Computed values

Crystal  Symmetry  Case  experiment  Functional  Remark  Result
Al4CO4  Cmc21, #36  -  -  r2SCAN  -  average partial charge on aluminum by Bader partitioning 2.50 e; average partial charge on carbon by Bader partitioning -3.05 e; average partial charge on oxygen by Bader partitioning -1.74 e
Ti3Ni4Al  P4/mmm, #123  -  -  r2SCAN  -  electron occupation of the 3d subshell per titanium atom 2.9; occupied Ti 3d band center relative to the Fermi level -2.49 eV; electron occupation of the 3d subshell per nickel atom 8.8; occupied Ni 3d band center relative to the Fermi level -2.52 eV; electron occupation of the 3p subshell per aluminum atom 2.7; occupied Al 3p band center relative to the Fermi level -3.66 eV
InS  P63/mmc, #194  under 2 GPa  InS (Pnnm) at ambient pressure: volume = 23.29 Å³/atom (diffraction)  PET-OMAD-S+D3(BJ) (machine-learned potential)  -  V/N 23.6 Å³/atom
LaAuGa6  P4/mmm, #123  -  -  r2SCAN  -  formation enthalpy -0.47 eV atom⁻¹
Cr4Fe2AlGa  Pmmn  2 + 2 superlattice  -  SOGGA  doubtful: it includes the strain energy of another functional's geometry  formation enthalpy -0.11 eV atom⁻¹
Ba6BiI5  C2/m, #12  -  -  r²SCAN+rVV10  -  bare plasma frequency ωpl 3.48 eV; Fermi-surface rms average of vF 6.02 ×10⁵ m/s; bulk resistivity × electron mean free path 25.7 ×10⁻¹⁶ Ω m²; minimum plasma energy ħω_p 3.39 eV; plasma frequency along the direction where it is highest 3.63 eV; resistivity × MFP along the best axis 24.1 ×10⁻¹⁶ Ω m²
C2H8AtN  C2/m  -  -  rVV10  -  frequency of the lowest Γ-point optical mode (negative values denote imaginary frequencies) 30.81 cm^-1
Sr3Ta2TiO9  P-3m1, #164  -  -  MACE-MPA-0 (machine-learned potential)  -  elastic stiffness coefficient c44 97.36 GPa; isotropic Poisson ratio (VRH) 0.294
AlB2-type CrB2  -  +2.25% [1-100]/[11-20] shear strain  unstrained CrB2 (hexagonal C32 (AlB2-type), P6/mmm): ordered moment = 0.5 μB (single crystal, for Cr, neutron scattering)  LAK  -  electronic density of states near the Fermi level (within about 0.2 eV) 0.304 states/eV per atom; avg. Fermi velocity vF 4.305 10⁵ m/s; spin polarization near the Fermi level 55.54 %; largest atomic spin magnetic moment 2.317 μB; E_strained − E_unstrained 3.446 meV/atom; shear stress 6.041 GPa
MoTeO6  R-3, #148  temperature: 600 K  -  r2SCAN  -  lattice thermal conductivity κL of an individual 100 nm crystallite along the a axis 7.0 W/m·K; grain-interior phonon thermal conductivity parallel to b at 100 nm grain size 7.0 W/m·K; c-axis lattice thermal conductivity of a single 100 nm grain 8.8 W/m·K
Ta2V  P4/nmm  -  -  rVV10  -  electronic density of states near the Fermi level (within about 0.4 eV) 1.423 states/eV per atom
MoSeS  P-3m1  Se on Mo's site  -  r²SCAN+rVV10 with HSE06 band edges  further charges may be stable  unpaired electron number in the q = 0 state 0.00; unpaired electron number in the q = -1 state 1; unpaired electron number in the q = -2 state 0.00